Simulation summary

formula  symmetry  system  theory  result  measured
AuBr3  P-1  at 4.5 GPa  HSE06+D3  lattice constant a 6.027 Å; lattice constant b 5.978 Å; lattice constant c 6.486 Å; density 7.014 g/cm³; mean distance to the nearest neighbour 2.411 Å; shortest distance from Au to its first shell of neighbours 2.396 Å  -
PbC2N2S2  #15  -  HSE06  lattice constant a 9.933 Å; lattice constant b 6.562 Å; lattice constant c 8.350 Å  a = 9.661, b = 6.544, c = 8.253 Å (X-ray diffraction, on the paper's own axes)